First-principles data

ZnLa [Pm-3m]
functional: MACE-MPA-0 (machine-learned potential)
polycrystalline P-wave velocity: 3.386 km s⁻¹
speed of sound (shear waves, polycrystal): 1.855 km s⁻¹
Debye temperature from elastic constants: 206.2 K

galena (lead sulfide) [#225], at 2 GPa
functional: GGA-PBEsol
polycrystalline P-wave velocity: 3.785 km s⁻¹
speed of sound (shear waves, polycrystal): 2.077 km s⁻¹
Debye temperature from elastic constants: 236.0 K
expt.: PbS (Fm-3m) at ambient pressure: longitudinal speed of sound 3450 m/s (300 K, ultrasonic pulse-echo), transverse speed of sound 2.05 km/s (from the shear modulus and density); PbS (cubic, Fm-3m) at ambient pressure: Debye temperature 227 K (single crystal)